Task: estimate the r2SCAN+U+rVV10 and HSE06 result for CsTi(C₂O₄)₂·5H₂O (P2₁/m).
Answer: frequency of the most intense IR-active phonon 3284 cm⁻¹, band strength A of the most intense IR absorption 4421 km/mol, total infrared intensity 31030 km/mol and maximum polar-mode LO frequency ωLO 3642 cm⁻¹

Q: What does GGA-PBEsol give for La₃YRu₄Pb₄Si₄ (Cm)?
A: The formation energy per atom is -0.67 eV atom⁻¹.

Task: estimate the r²SCAN result for the (010) facet of orthorhombic FeB₄ (terminated by a half layer of Fe over B).
Answer: mean in-plane tensile surface stress 9.5 N/m

Task: estimate the r²SCAN result for the (100) facet of Heusler Co₂ZrSn (Fm3̄m) (terminated by a half layer of Co over ZrSn).
Answer: perpendicular relaxation of the outermost cobalt atoms away from the slab's central plane -0.28 angstrom

Q: What does GGA-PBEsol give for VPd (Pmma)?
A: The formation energy per atom is -0.20 eV atom⁻¹.

Q: What does r2SCAN+rVV10 give for KGdTeSe (R3m)?
A: The paramagnetic Curie–Weiss temperature is -8.4 K.

Q: What does HSE give for HfSiO₄ (I4₁/amd) (remark: without LO-TO splitting)?
A: The top zone-centre optical mode is 1030 cm⁻¹.
As measured, it has a highest zone-centre phonon of 1022 cm⁻¹ (powder, Raman spectroscopy).

Q: What does r²SCAN give for RbNbO₃ (R3m)?
A: The a-axis lattice constant is 5.779 angstrom, the lattice constant c is 7.116 angstrom, the density ρ is 5.479 g/cm³, the average nearest-neighbor distance is 2.068 angstrom and the mean Rb–neighbor distance (12 nearest neighbors) is 2.897 angstrom.

Task: estimate the HSE result for LiScVO₄ (Imma).
Answer: highest V on-site moment magnitude within atom-centered spheres 0.78 μB

Task: estimate the r2SCAN+rVV10 result for ordered Cs₀.₄Rb₀.₆H (C2/m).
Answer: computed VBM–CBM gap 2.99 eV

Task: estimate the r2SCAN+U result for RbCrMo₂O₈ (P3̄m1).
Answer: effective mass of electrons in the (001) plane 1.6 m_e and conduction-band effective mass along c 28 m_e

Task: estimate the r2SCAN+rVV10 result for Ag(001) on BaSO4(100) (baryte structure) (remark: this method failed a lab check: a work of adhesion's change between two substrates).
Answer: W_sep 0.410 J/m^2, work of adhesion Wad (at most 2γ_metal) 0.407 J/m^2 and angle of contact 133 degrees

Q: What does HSE give for KNiF₅ (Pna2₁)?
A: The computed smallest valence-to-conduction band separation at the same k-point is 3.55 eV.

Q: What does r²SCAN give for C40 TaSi₂ (P6₄22)?
A: The volume is 14.4 Å3/atom.
Experimentally, it has a volume of 14.47 Å³/atom (diffraction).

Task: estimate the r²SCAN result for MgTiN₂ (Pnma).
Answer: electron effective mass me* along the b direction 0.32 m_e, electron mass parallel to the a-axis 1.3 m_e and conduction-band effective mass along c 3.5 m_e

Q: What does r²SCAN give for ordered Sr₀.₇₅Ca₀.₂₅Zn₂ (R3m)?
A: The reflectance (λ = 450 nm) is 66 %, the reflectance (λ = 550 nm) is 66 %, the reflectance (λ = 633 nm) is 81 % and the reflectance (λ = 650 nm) is 81 %.

Task: estimate the r²SCAN result for SrZn₅ (Pnma).
Answer: volume 18.7 Å3/atom
In experiments on SrZn5 (Pnma), the volume is 19.59 Å³/atom (diffraction).

Task: estimate the r2SCAN+rVV10 result for a film of β-BaCu₄S₃(011) on tetragonal BaTiO₃(210).
Answer: W_sep 1.08 J/m^2, minimum interfacial distance 2.60 angstrom and dipole-induced potential shift at the interface 2.24 eV

Task: estimate the r2SCAN+U result for NbVO₄ (I4₁/a).
Answer: electron occupation of the 4d subshell per niobium atom 2.5, normalized first moment of the occupied Nb 4d projected density of states about the VBM -5.60 eV, electron occupation of the 3d subshell per vanadium atom 3.1, normalized first moment of the occupied V 3d projected density of states about the VBM -2.37 eV, electron occupation of the 2p subshell per oxygen atom 4.9 and normalized first moment of the occupied O 2p projected density of states about the VBM -4.37 eV

Task: estimate the r²SCAN result for Ni₉IrPt₂ (P4/mmm).
Answer: computed Eg (with SOC) 0.00 eV

Task: estimate the r²SCAN result for Ho₃NbO₇ (P1̄) (remark: 4f levels left out).
Answer: formation energy relative to the convex hull 14 meV atom⁻¹ and density ρ 8.10 g/cm³

Task: estimate the r²SCAN result for ScHfAu (C2/m).
Answer: product of resistivity and electron mean free path along the least favourable axis 34.5 ×10⁻¹⁶ Ω m²

Q: What does HSE give for CaGa₂O₄ (Fd3̄m)?
A: The computed VBM–CBM gap is 4.54 eV.

Task: estimate the HSE result for YPt₂CuSi₂ (P3̄m1).
Answer: computed VBM–CBM gap 0.00 eV

Q: What does r2SCAN+U give for Mn₃TiO₈ (P6₃mc)?
A: The average second-order on-site IFC of Mn atoms is 460 N/m, the average second-order on-site IFC of Ti atoms is 294 N/m and the average second-order on-site IFC of O atoms is 240 N/m.

Q: What does r²SCAN give for Ti₂VCo₃H₅ (P4/nmm) (remark: the magnetic order is undecided)?
A: The maximum on-site magnetic moment is 2.01 μB, the Js is 0.71 T, the magnitude of the spin polarisation P at the Fermi energy is 15 % and the energy of the lowest non-ferromagnetic order relative to the ferromagnetic state is 0.0 meV per magnetic atom.

Q: What does r²SCAN give for Sr₃BiO₃Cl₃ (Pnma)?
A: The electron mass parallel to the a-axis is 2.8 m_e, the electron effective mass me* along the b direction is 18 m_e and the conduction-band effective mass along c is 45 m_e.

Task: estimate the PET-OMat-S (machine-learned potential) result for ordered Ta₀.₅Nb₀.₅Co₃ (P4/mmm) (1 + 1 superlattice).
Answer: B0 212 GPa

Task: estimate the r2SCAN+U+rVV10 shifted to the HSE06 gap result for Cs₂SrCrI₆ (C2/m).
Answer: computed absorption onset relative to the band gap 0.10 eV, direct optical absorption onset E_onset at 10 μm⁻¹ 5.11 eV, direct-transition absorption coefficient α(589 nm) 0.00 per μm and ideal solar conversion efficiency of a 0.5 micron thick PV cell without phonon-assisted absorption 5.9 %

Q: What does r2SCAN+rVV10 shifted to the HSE06 gap give for C₁₆H₁₉NO₃S (P1)?
A: The direct optical absorption onset E_onset at 1 μm⁻¹ is 3.51 eV, the computed absorption onset relative to the band gap is 0.06 eV, the direct optical absorption onset E_onset at 10 μm⁻¹ is 3.51 eV, the direct-transition absorption coefficient α(589 nm) is 0.00 per μm and the ideal solar conversion efficiency of a 0.5 micron thick PV cell without phonon-assisted absorption is 1.2 %.

Q: What does PET-OMat-S (machine-learned potential) give for ZnWN₂ (P6₃mc)?
A: The lowest optical phonon frequency at Γ (imaginary shown as negative) is 47.26 cm⁻¹.

Task: estimate the HSE result for CuGaZrTe₃ (P2₁/m).
Answer: computed smallest valence-to-conduction band separation at the same k-point 0.30 eV, computed Eg (with SOC) 0.16 eV and computed minimum vertical band gap in the presence of SOC 0.26 eV